Calculated properties

Crystal & Symmetry & System & Method & Remark & Result & expt. \\
\hline
ScRhGa$_{2}$ & Cmcm, No. 63 & - & r2SCAN & - & PDOS(E$_{F}$) of scandium 3d orbitals per eV per atom of Sc 0.85; PDOS(E$_{F}$) of rhodium 4d orbitals per eV per atom of Rh 0.49; PDOS(E$_{F}$) of gallium 4s orbitals per eV per atom of Ga 0.038; PDOS(E$_{F}$) of gallium 4p orbitals per eV per atom of Ga 0.38 & - \\
PuSi$_{2}$ & Cmmm, No. 65 & - & LDA & doubtful: the average over energy may be far from the value at the Fermi level itself, and can even change the other way & density of states N(E) averaged over approximately E$_{F}$ ± 0.4 eV 1.790 states/eV per atom & - \\
CaMg3GeN4 & Cm & Ca vacancy & r2SCAN with HSE06 band edges & - & charge-state transition level (-1/-2) referenced to the VBM 1.26 eV; charge-state transition level (-1/-2) under the CBM 1.06 eV & - \\
RuOI$_{2}$ & Immm, No. 71 & - & r2SCAN+rVV10 & - & density of states at the Fermi level with spin-orbit coupling 0.07 per eV per atom & - \\
ZrTiTe4 & P2/m & +1.8% shear strain between [010] and [100] & LDA & - & strain energy 0.597 meV per atom; shear stress 0.387 GPa & - \\
LiHC$_{2}$O$_{2}$ & P$\bar{1}$, No. 2 & - & r2SCAN & - & mean atomic volume 9.7 A^3/atom & volume = 9.79 Å³/atom (120 K, diffraction) \\
TiSn$_{7}$O$_{16}$ & Immm, No. 71 & point defect F$_{\mathrm{O}}$, 8l site at (0, 0.19, 0.12), under the defect's most favorable growth conditions & r2SCAN with HSE06 band edges & further charges may be stable & defect formation energy E^f for a mid-gap Fermi level -0.96 eV & - \\
Sc$_{4}$Mg$_{3}$Sn & R$\bar{3}$m, No. 166 & - & r2SCAN & - & density of states at the Fermi energy 0.68 per eV per atom & - \\
Er$_{2}$CdGe$_{2}$ & P4/mbm, No. 127 & - & r2SCAN & - & Drude plasma energy 3.1 eV; root-mean-square Fermi velocity 0.54 ×10⁶ m/s; ω$_{log}$ 12 meV; Allen–Dynes root-mean-square phonon frequency ω$_{2}$ 15 meV; λ⟨ω²⟩ 65 meV²; phonon energy at 50% of the integrated e-ph coupling strength λ 13 meV & - \\
SrMgNiGa & R3m, No. 160 & - & r2SCAN & - & color coordinate L* 78; CIELAB a* -9; CIELAB yellow-blue coordinate b* 5; C*$_{ab}$ 10 & - \\
Ba$_{2}$GaSnN & P2$_{1}$/m, No. 11 & 119Sn Mössbauer parameters & r2SCAN+rVV10 & - & Sn Mössbauer shift δ (w.r.t. CaSnO$_{3}$ or SnO$_{2}$) 1.94 mm/s; Sn quadrupole splitting -0.79 mm/s; Sn-site V$_{zz}$ 9.48 ×10²¹ V/m²; quadrupole asymmetry parameter for tin 0.09 & - \\
La$_{6}$Ge$_{2}$TeSe$_{3}$ & C2/m, No. 12 & - & r2SCAN+rVV10 & - & elastic constant C$_{11}$ 147 GPa; elastic constant C$_{12}$ 22.5 GPa; elastic constant C$_{13}$ 26.0 GPa; elastic constant C$_{22}$ 115 GPa; elastic constant C$_{23}$ 62.3 GPa; elastic constant C$_{33}$ 107 GPa & - \\